{"formula": "InGa5TeSe5", "case": "sheet", "xc": "r2SCAN meta-GGA", "a-axis lattice constant [Å]": 3.869, "unit cell dimension b [Å]": 20.05, "thickness t measured between outermost atomic centres [Å]": 5.131}
{"formula": "C8H14Cl2N10", "sg": "P-1, #2", "xc": "r²SCAN+rVV10 shifted to the HSE06 gap", "computed absorption edge offset above Eg [eV]": 0.16, "direct-transition absorption onset at α = 10 × 10⁴ cm⁻¹ [eV]": 3.05, "direct absorption coefficient at 589 nm [per μm]": 0.00}
{"formula": "ScPd6Sn2", "sg": "C2/m, #12", "xc": "r2SCAN meta-GGA", "stiffness matrix element C11 [GPa]": 192, "stiffness matrix element C12 [GPa]": 128, "stiffness matrix element C13 [GPa]": 116, "stiffness matrix element C22 [GPa]": 183, "stiffness matrix element C23 [GPa]": 130, "stiffness matrix element C33 [GPa]": 213}
{"formula": "pentaboron nonahydride", "sg": "I4mm, #107", "xc": "r²SCAN+rVV10", "first-neighbor distance r(B–H) [Å]": 1.18}
{"formula": "LaBiOSe2", "sg": "P4/nmm, #129", "xc": "r²SCAN+rVV10", "energy separation between the two highest valence bands [eV]": 0.00}
{"formula": "cubic rubidium trifluorocadmate", "case": "electrons in the conduction band", "xc": "r²SCAN + spin-orbit coupling", "300 K Seebeck coefficient when doped to 1e+18 carriers per cubic centimeter [uV/K]": -390, "300 K Seebeck coefficient when doped to 1e+19 carriers per cubic centimeter [uV/K]": -201, "300 K Seebeck coefficient when doped to 1e+20 carriers per cubic centimeter [uV/K]": -62}
{"formula": "Sn2Ge3C", "sg": "Cm, #8", "xc": "GAM", "volume [Å³ per atom]": 23.9}
{"formula": "Co2Si-type Pd2Sn", "xc": "r2SCAN meta-GGA", "heat of formation [eV per atom]": -0.53}
{"formula": "Zn3BeSe4", "sg": "P-43m, #215", "xc": "r²SCAN shifted to the HSE06 gap", "direct-transition absorption onset at α = 10 × 10⁴ cm⁻¹ [eV]": 4.12, "direct absorption coefficient at 589 nm [per μm]": 0.00, "ideal PCE at 0.5 μm absorber thickness (direct transitions only) [%]": 4.3}
{"formula": "HgGeS", "sg": "P2_1/m, #11", "xc": "G₀W₀@r²SCAN, with spin-orbit coupling where it matters, at 300 K", "G0W0 electron density-of-states effective mass [mₑ]": 0.39}
{"formula": "KCoP3O9", "sg": "P-6c2", "xc": "r²SCAN+U", "stiffness matrix element C11 [GPa]": 119, "stiffness matrix element C12 [GPa]": 40.7, "stiffness matrix element C13 [GPa]": 46.0, "stiffness matrix element C33 [GPa]": 110, "stiffness matrix element C44 [GPa]": 29.8}
{"formula": "trigonal Nd2O2Se(01-11)/tetragonal LaOF(100) junction, fit 3", "xc": "r²SCAN+rVV10", "ideal work of separation [J/m2]": 1.09, "shortest interfacial contact distance [Å]": 2.33, "interface dipole potential step ΔV [eV]": 1.64}
{"formula": "CoNb3S6", "sg": "P6322", "xc": "r2SCAN meta-GGA", "K0 [GPa]": 86}
{"formula": "alpha-trisilicon tetranitride", "sg": "P31c, #159", "case": "Si self-interstitial", "xc": "r²SCAN with HSE06 band edges", "(1-/0) CTL below the CBM [eV]": 1.97, "(2-/1-) CTL above the VBM [eV]": 4.41, "(2-/1-) CTL below the CBM [eV]": 1.72, "(4-/2-) CTL above the VBM [eV]": 6.11}
{"formula": "BiSb", "sg": "R3m", "xc": "r²SCAN+rVV10", "mean Bader atomic volume of bismuth [Å3]": 32.0, "mean Bader atomic volume of antimony [Å3]": 34.3}
{"formula": "diamond-cubic Ge", "sg": "Fd-3m", "case": "In on Ge's site next to a vacancy of Ge", "xc": "HSE06 hybrid DFT", "total magnetization for charge state q = 0 [Bohr magnetons]": 1, "total magnetization for charge state q = -2 [Bohr magnetons]": 1, "total magnetization for charge state q = -3 [Bohr magnetons]": 0}
{"formula": "MgGaON", "sg": "Pca2_1, #29", "case": "at a temperature of 600 K", "xc": "r2SCAN meta-GGA", "frequency at 50% cumulative lattice thermal conductivity for 100 nm grains [cm^-1]": 131, "frequency at 90% cumulative lattice thermal conductivity for 100 nm grains [cm^-1]": 277}
{"formula": "Ca2P2Se6", "sg": "P2_1/c, #14", "xc": "HSE06 hybrid DFT", "computed electronic band gap [eV]": 3.19}
{"formula": "CaY3", "case": "(0001)-oriented film, ~11 Å thick ({0001} of the parent hexagonal lattice)", "xc": "DFT-LDA", "density of states within about 0.2 eV of the Fermi energy [states/eV per atom]": 2.570}
{"formula": "MgBe2S3", "sg": "Cc, #9", "case": "hole carriers", "xc": "r²SCAN + spin-orbit coupling", "maximum S²σ/τ at 300 K for abs(S) ≥ 100 μV/K [×10¹⁰ W/(m K² s)]": 16}
{"formula": "SrInI3", "sg": "Cmcm", "xc": "r²SCAN+rVV10", "volume [Å³ per atom]": 42.1}
{"formula": "rutile zinc(II) fluoride", "sg": "P4_2/mnm, #136", "xc": "BLYP", "effective isotropic shear modulus μ [GPa]": 33.0, "aggregate Young's modulus [GPa]": 88.3, "isotropic Poisson's ratio": 0.337, "C11 [GPa]": 106, "C12 [GPa]": 72.5, "C13 [GPa]": 76.9, "observed": "shear modulus = 39.33 GPa (rutile, 298 K, Hill average of single-crystal constants, ultrasonic pulse), Poisson's ratio = 0.341 (rutile, 298 K, Hill average of single-crystal constants, ultrasonic pulse), C11 = 125.5 GPa, C12 = 91.8 GPa, C13 = 83 GPa"}
{"formula": "cadmoselite (cadmium(II) selenide)", "case": "under +2.25% shear between [1-100] and [0001]", "xc": "HSE06 hybrid DFT", "computed direct gap Eg,dir [eV]": 1.552, "observed": "unstrained CdSe (hexagonal, P63mc): band gap = 1.74 eV"}
{"formula": "Ruddlesden-Popper dibarium stannate", "sg": "I4/mmm, #139", "case": "+2% axial strain in the [110] direction", "xc": "r2SCAN meta-GGA", "a-axis lattice constant [Å]": 4.193, "cell length c [Å]": 13.24, "density ρ [g/cm³]": 6.529, "average nearest-neighbor distance [Å]": 2.233, "min. Sn–1NN distance [Å]": 2.058, "distance from tin to the furthest atom in its first coordination sphere [Å]": 2.096, "observed": "Ba2SnO4 (I4/mmm): density = 6.4 g/cm³ (nanostructure, experimental, nanocrystalline powder, hydrostatic in toluene); unstrained Ba2SnO4 (I4/mmm): a = 4.141, c = 13.283 Å (powder)"}